Computed values

Cs2MnI6 (No. 225) by DFT-HSE06 → calculated energy gap 0.00 eV
CdSiPBi (No. 24), ε = +2.4% along [010], all other strain components zero by DFT-r2SCAN → calculated energy gap 0.00 eV
InTi4Se8 (No. 216) by DFT-HSE06 → calculated energy gap 1.01 eV
Rb2AgVBr6 (No. 12) by DFT-HSE06 → calculated energy gap 2.08 eV
ordered Ti2MnRh2AuAl1.5Ga0.5 (No. 42), -3% [010] uniaxial strain by HSEsol → calculated energy gap 0.00 eV
Mg2VWO6 (No. 1) by DFT-HSE06 → calculated energy gap 1.15 eV
BaLaON (No. 26) by DFT-HSE06 → calculated energy gap 2.12 eV
Sn3Te4 (No. 166) by r2SCAN+rVV10 → calculated energy gap 0.00 eV
Pd2AuSn (No. 123) by DFT-HSE06 (remark: doubtful: it relaxed to a cell whose proportions differ from the given one's by over 8%) → calculated energy gap 0.00 eV
V2IrNi2Si4 (No. 156) by PBEsol+DMFT → calculated energy gap 0.00 eV
ordered Cd0.25Zn0.75S (No. 215) by DFT-r2SCAN → calculated energy gap 2.29 eV; vs experiment: Cd0.25Zn0.75S (alloy, P63mc): band gap = 3.2 eV (film, optical absorption)
BaSrTiO4 (No. 62) by DFT-r2SCAN → calculated energy gap 2.37 eV